DFT results

## orthorhombic SiS2, ε_biax = +1.2% in the (100) plane
PBE+D3(BJ) results
a-axis length: 5.343 angstrom
lattice parameter b: 9.637 angstrom
unit-cell edge length c: 5.589 angstrom
D_calc: 2.128 g cm⁻³
average nearest-neighbor distance ⟨d_NN⟩: 2.146 angstrom
shortest center-to-vertex distance in the S coordination polyhedron: 2.146 angstrom
experiment: SiS2 (Ibam): a = 5.564 Å (structure determination, on the paper's own axes); unstrained SiS2 (orthorhombic, Ibam): density = 2.04 g/cm³

## Co2RhS4 [Imma]
DFT (r2SCAN) results
largest atomic magnetic moment: 2.07 Bohr magnetons
magnetisation μ_0M: 0.00 T
E(lowest non-FM order) − E(FM): -107 meV per magnetic atom

## TlCl2 [I41/a]
r2SCAN+rVV10 results
D_calc: 4.99 g cm⁻³
energy above the lowest-energy combination of other phases: 10 meV per atom
crystal binding energy relative to isolated atoms: 2.70 eV per atom
experiment: density = 4.64 g/cm³ (scheelite type)

## orthorhombic CaPt(CN)2 [Immm]
DFT (r2SCAN) results
D_calc: 4.66 g cm⁻³
energy above the lowest-energy combination of other phases: 237 meV per atom
crystal binding energy relative to isolated atoms: 5.87 eV per atom

## B1 BaSe, at a pressure of 6 GPa
DFT-PBEsol results
bulk modulus: 66 GPa
experiment: BaSe (NaCl type, Fm-3m) at ambient pressure: bulk modulus = 36 GPa (mean cation polyhedral modulus, equals crystal's by symmetry)

## rhombohedral NiMnSe2 [R3m]
hybrid DFT (HSE06) results
theoretical energy band gap: 0.0 eV

## tetragonal PbS2 [I4/mcm]
DFT (r2SCAN) results
high-frequency dielectric constant ε_∞: 11.94

## hexagonal BaHfTe3 [P63/mmc]
r2SCAN+rVV10 results
D_calc: 6.79 g cm⁻³
crystal binding energy relative to isolated atoms: 4.64 eV per atom
electronic DOS g(E_F): 0.217 per eV per atom